Simulation summary

Experimentally, LuFe4Ge2 (ZrFe4Si2-type, P42/mnm) has a bulk modulus of 160 GPa (high-pressure powder x-ray diffraction). r²SCAN gives LuFe4Ge2 (Pnnm, #58) a bulk modulus of 126 GPa. r²SCAN gives HfZr2CoRh2Al3 (Amm2, #38) a bulk modulus of 157 GPa. r²SCAN gives ScRuRhGa (Pmmm, #47) a bulk modulus of 182 GPa. SevenNet-l3i5 (machine-learned potential) predicts that MoPd5 (P-62m) has a bulk modulus of 174 GPa. r²SCAN predicts that Sc2(SeO3)3 (P63/m) has a bulk modulus of 20 GPa. r²SCAN gives FeCo2PdN (P4/mmm) a bulk modulus of 212 GPa. r²SCAN gives PbCu3S4 (I-42m, #121) a bulk modulus of 75 GPa. GGA-PBEsol predicts that La4AsSe7 (P-4m2) (on the lattice of La4AsTe7) has a bulk modulus of 30 GPa. r²SCAN predicts that Y4Mg3Al (R-3m, #166) has a bulk modulus of 50 GPa. GGA-PBEsol gives InGa3P3Sb (P3m1, #156) (using the InGa3As3Sb cell parameters) a bulk modulus of 44 GPa. r²SCAN gives Zr4CuSi4 (C2/m, #12) a bulk modulus of 150 GPa. r2SCAN+U predicts that Cr2VO5 (I41/amd, #141) has a bulk modulus of 183 GPa.